Calculated properties

Cd2Nb2O7 (Ima2)
functional: HSE06
theoretical least direct gap: 4.00 eV
theoretical band gap with spin-orbit coupling: 3.55 eV

tetragonal NaHSe (I4mm)
functional: TM
remark: doubtful: it includes the strain energy of another functional's geometry
formation energy: -0.6 eV/atom
experiment: NaHSe (II, R-3m): formation enthalpy -116.3 kJ/mol

tetragonal LiOsWO6 (P42nm)
functional: r²SCAN
field gradient Vzz (Li): 0.098 ×10²¹ V/m²
field gradient's asymmetry (Li): 0.63
quadrupole coupling size (Li): 0.095 MHz
highest NQR line (Li): 0.051 MHz
field gradient Vzz (W): -3.46 ×10²¹ V/m²

In2Te (C2/m)
functional: PBEsol
lattice constant a: 12.95 Å
lattice constant b: 4.348 Å
density: 6.709 g/cm³
mean distance to the nearest neighbour: 3.046 Å
β of the conventional cell: 90.82 °
mean distance from Te to its 6 nearest neighbours: 3.085 Å
experiment: In2Te (phase not stated): density 6.47 g/cm³

tetragonal Ni4Zn (I4/m)
functional: r²SCAN
resistivity times mean free path along worst axis: 9.88 ×10⁻¹⁶ Ω m²
spin polarisation of current: 74 %

cubic Ti3Sn (Pm-3m)
functional: PBEsol
remark: without LO-TO splitting
highest zone-center phonon: 246 cm-1

orthorhombic TaRh (Pmma)
functional: PBEsol+SOC
volume: 15 Å³/atom

BaLa2PtO5 (P4/mbm), La vacancy, in the growth that favours it most
functional: r²SCAN with HSE06 band edges
remark: further charges may be stable
formation energy with Fermi level in mid gap: -0.97 eV

trigonal IrSn4 (P3121)
functional: BEEF-vdW
volume: 24 Å³/atom
experiment: IrSn4 (I41/acd): volume 22.66 Å³/atom (diffraction)

monoclinic Sc3Bi2Se (C2/m), neutral vacancy on the selenium sublattice, 36-atom cell, from the pure elements
functional: PBEsol
formation energy: 4.4 eV

Pbca PdS2(001) grown on P4/nmm Ba2OTe(001)
functional: r²SCAN+rVV10
work of separation: 0.41 J/m²
shortest distance across: 3.32 Å
interface dipole: 0.74 eV

monoclinic Na3Y2InO6 (C2/m)
functional: r²SCAN
theoretical least direct gap: 4.00 eV

monoclinic AuSb2O6 (P21/c)
functional: HSE06
electron effective mass: 0.34 m_e

monoclinic Co2NiPt8 (C2/m)
functional: r²SCAN
site moments (Co): 2.26 μB
site moments (Ni): 1.03 μB

tetragonal Mg3GeSe4 (I-42m), on the lattice of Mg3SnSe4
functional: r²SCAN
lowest optical phonon at the zone centre (negative if imaginary): 67.10 cm⁻¹
mean electronic relative permittivity: 5.461
long-wavelength refractive index (mean over directions): 2.337
birefringence (extraordinary less ordinary index): -0.066

hexagonal GaAl2As3 (P63mc), (10-10)-oriented surface, 6.9 Å film
functional: HSE06
surface ionization energy: 5.7 eV

P4/mmm MnIr(112) on Fm-3m Ir2P(110)
functional: r²SCAN+rVV10
work of separation: 4.34 J/m²
shortest distance across: 2.18 Å
contact potential: -0.84 eV

tetragonal Ba(O2)5 (P4/mmm)
functional: r²SCAN+rVV10
density: 2.55 g/cm³

YCo6Sn6 (P6/mmm)
functional: r²SCAN
wavelength (dip in reflectance): 390 nm
reflectance (dip in reflectance): 47 %

orthorhombic Ba7Ca5 (Cmmm)
functional: r²SCAN
cohesive energy: 2.02 eV/atom
density: 2.89 g/cm³

NaCeSe4 (P4/nbm)
functional: r²SCAN+rVV10 shifted to the HSE06 gap
theoretical onset above band gap: 0.70 eV
onset of direct absorption at 10 per μm: 2.15 eV
direct absorption at 589 nm: 0.00 per μm
efficiency of an ideal solar cell 0.5 μm thick by direct absorption: 11.7 %

Sc5SbSe4 (Immm), (100) surface, 11.0 Å film
functional: r²SCAN+SOC
theoretical band gap: 0.0 eV

breyite (CaSiO3) (P-1)
functional: r²SCAN
strongest infrared line: 958 cm-1
strongest infrared line's intensity: 386 km/mol
total infrared intensity: 3216 km/mol
highest polar longitudinal frequency: 1103 cm-1

hexagonal CsNdS2 (P63/mmc)
functional: r²SCAN+rVV10 and r²SCAN
electron Frohlich coupling: 1.99
electron polaron binding: 67 meV
electron polaron mass: 0.79 m_e

chalcopyrite CuAlSe2 (I-42d)
functional: r²SCAN
mean linear thermal expansion (1000 K): 9.7 ppm/K
mean linear thermal expansion (1300 K): 9.8 ppm/K

amorphous ZrO2 covered by crystalline Ta3Mo, interfacial oxygen 2 nm⁻²
functional: r²SCAN with HSE06 band edges
remark: a learned potential made the glass; doubtful
hole barrier: 4.129 eV

monoclinic Rb3AcPu2S6 (C2/m)
functional: r²SCAN+rVV10 shifted to the HSE06 gap
refractive index at 589 nm (nearly perpendicular to the ab plane): 2.03
refractive index at 589 nm (at 6° from a): 2.22
refractive index at 589 nm (along b): 2.25

BeCd3S2Se2 (R3m)
functional: r²SCAN
remark: without LO-TO splitting
highest zone-center phonon: 592 cm-1

tetragonal LuOBr (P4/nmm), at 300 K
functional: r²SCAN+rVV10
median speed (heat carriers along the best direction): 1.9 km/s
median lifetime (heat carriers along the best direction): 4.9 ps

orthorhombic Cd2RhO4 (Pbam)
functional: r²SCAN
site moments (Rh): 0.49 μB

monoclinic Ge2VI6 (C2/m)
functional: r²SCAN + spin-orbit coupling
spin magnetisation: 0.11 T

rhombohedral Cs3Tl3PbCl8 (R-3m)
functional: r²SCAN+rVV10
volume: 38 Å³/atom